Li2ZnMnCl6 (space group R3) by hybrid DFT (HSE06) => calculated direct gap E_g^dir 4.97 eV
HgZnPdF6 (space group P-31c) by hybrid DFT (HSE06) => calculated direct gap E_g^dir 3.19 eV
CuV2F12 (space group P-1) by hybrid DFT (HSE06) => calculated direct gap E_g^dir 3.49 eV
manganese phosphorus trisulfide (MnPS3) (space group C2/m), r2SCAN+rVV10 optimized structure by PBE0 => calculated direct gap E_g^dir 3.73 eV [experimental value: band gap = 3.0 eV]
lithium indium diphosphate (LiInP2O7) (space group P2_1) by GW (G0W0 from r2SCAN) => calculated direct gap E_g^dir 7.87 eV, quasiparticle renormalization factor Z at the VBM 0.81, spectral weight of the quasiparticle peak at the CBM 0.86, calculated electronic band gap E_g with SOC included 7.78 eV, calculated minimum direct band gap with spin-orbit coupling 7.87 eV
CaNbVO6 (space group P-31c) by hybrid DFT (HSE06) => calculated direct gap E_g^dir 3.68 eV, calculated electronic band gap E_g with SOC included 3.57 eV
strontium orthogermanate (Sr2GeO4) (space group Pnma) by hybrid DFT (HSE06) => calculated direct gap E_g^dir 5.55 eV, calculated electronic band gap E_g with SOC included 5.54 eV
beta-NiB4O7 by hybrid DFT (HSE06) => calculated direct gap E_g^dir 4.97 eV
AcHfIrO6 (space group P312) by hybrid DFT (HSE06) => calculated direct gap E_g^dir 1.67 eV
Nd6N3S4Cl (space group Pnma) by hybrid DFT (HSE06) (remark: 4f levels left out) => calculated direct gap E_g^dir 1.97 eV
Mg2ZnO3 (space group I4/mmm) by hybrid DFT (HSE06) => calculated direct gap E_g^dir 5.20 eV
W10O3N15 (space group Cm) by hybrid DFT (HSE06) => calculated direct gap E_g^dir 0.93 eV, ρ_calc 12.15 g/cm3, energy above the convex hull of competing phases 56 meV per atom